DFT results

LDA (VWN) gives Rh2Y2Mg (No. 71) (at 3 GPa) a density of states within about 0.2 eV of the Fermi level of 0.525 states/eV per atom.

DFT-r2SCAN gives NpAlAcO6 (No. 149) an effective density of valence states at 300 K of 1.1e+21 per cm³, a distance to the next valence band of its spin of 0.67 eV and a distance to the valence top of the other spin of 0.50 eV.

r²SCAN+U shifted to the HSE06 gap gives Mn3Cr3Nb2O16 (P1) a computed onset above band gap of 0.14 eV, an onset of direct absorption at 10 per μm of 2.18 eV, a direct absorption at 589 nm of 4.5 per μm and an efficiency of an ideal solar cell 0.5 μm thick by direct absorption of 20.3 %.

DFT-r2SCAN predicts that TaInSe2 (No. 187) has a states at the Fermi level per eV per atom of its element (In 5s) of 0.14, a states at the Fermi level per eV per atom of its element (In 5p) of 0.24, a states at the Fermi level per eV per atom of its element (Ta 5d) of 0.82 and a states at the Fermi level per eV per atom of its element (Se 4p) of 0.13.

DFT-r2SCAN gives AlTi2N (No. 160) a lattice constant a of 2.968 Å, a lattice constant c of 20.57 Å, a density of 4.341 g/cm³ and a mean distance to the nearest neighbour of 2.260 Å. In the lab, AlTi2N (hexagonal H phase, P63/mmc) shows a density of 4.29 g/cm³ (calculated from lattice parameters).

PET-OMAD-S (machine-learned potential) predicts that Zn2Mg2Se3Te (No. 8) has a lowest optical phonon at the zone centre (negative if imaginary) of 45.52 cm⁻¹.

DFT-r2SCAN predicts that Sn3ZnMg4 (No. 123) has a mean Bader charge (Mg) of 1.47 e, a mean Bader charge (Zn) of -1.73 e and a mean Bader charge (Sn) of -1.39 e.

DFT-r2SCAN gives Ga4IrRh3Y2 (No. 115) a colour CIELAB (L*) of 78, a colour CIELAB (a*) of 1, a colour CIELAB (b*) of -2 and a colour CIELAB (C*) of 2.

DFT-r2SCAN predicts that full-Heusler AlVFe2 (absolute temperature 300 K) has a lattice thermal conductivity of 90 W/(m K), an isotopically pure lattice thermal conductivity of 97 W/(m K), a lattice thermal conductivity in 100 nm grains of 48 W/(m K), a lattice thermal diffusivity of 29 mm²/s, an isochoric heat capacity of 3.10 MJ/(m³ K) and a heat capacity weighted anharmonic linewidth percent of frequency of 0.16. In experiments on it, the thermal conductivity is 22.8 W/(m K) (polycrystal, 300 K, less the electrons' part, measured total less the Wiedemann-Franz part).

r²SCAN+SOC gives CuGaS2 (Pmn21) (remark: The undoped crystal's own electrons and holes change the coefficient by 10 μV/K or more up to 10¹⁹ per cm³ at 300 K, up to 10²⁰ at 600 K and up to 10²⁰ at 900 K, and the second set's often at heavier doping and lower temperature too. Those values, of which some even have their sign reversed, hang on the gap, and on giving electrons and holes the same relaxation time. r2SCAN can close a real gap. HSE06 gives these bands a gap of 0.73 eV) a undoped carriers of each sign (300 K) of 3.3e+18 per cm³, a undoped carriers of each sign (600 K) of 1.2e+19 per cm³ and a undoped carriers of each sign (900 K) of 2.7e+19 per cm³.

r²SCAN+rVV10 predicts that Bi2RhLa (No. 129) has a permittivity at 633 nm (ε1) of -2.4 and a permittivity at 633 nm (ε2) of 12.

DFT-r2SCAN predicts that AlZn3Sr2 (No. 69) has a states at the Fermi level per eV per atom of its element (Sr 4d) of 0.82, a states at the Fermi level per eV per atom of its element (Zn 3d) of 0.008 and a states at the Fermi level per eV per atom of its element (Al 3p) of 0.93.

r²SCAN+rVV10 with HSE06 band edges gives Si(Ga) in SnGa2MgAs4 (No. 121) a transition level above valence band (+1/0) of 1.16 eV and a transition level below conduction band (+1/0) of 0.01 eV.

a dielectric-dependent hybrid+SOC gives LaAlO3/LaAl0.5Ga0.5O3 on LaAl0.5Ga0.5O3(001) a hole barrier from the first layer into the second of 0.141 eV, a computed first layer's gap of 5.509 eV and a computed second layer's gap of 6.206 eV.

DFT-r2SCAN predicts that In2Hf (No. 65) has a mean Bader charge (Hf) of 1.04 e and a mean Bader charge (In) of -0.52 e.

DFT-r2SCAN gives V(Hf)[0] in ferroelectric orthorhombic hafnium oxide (under hafnium-rich conditions) a change of net moment of 0.0 μB.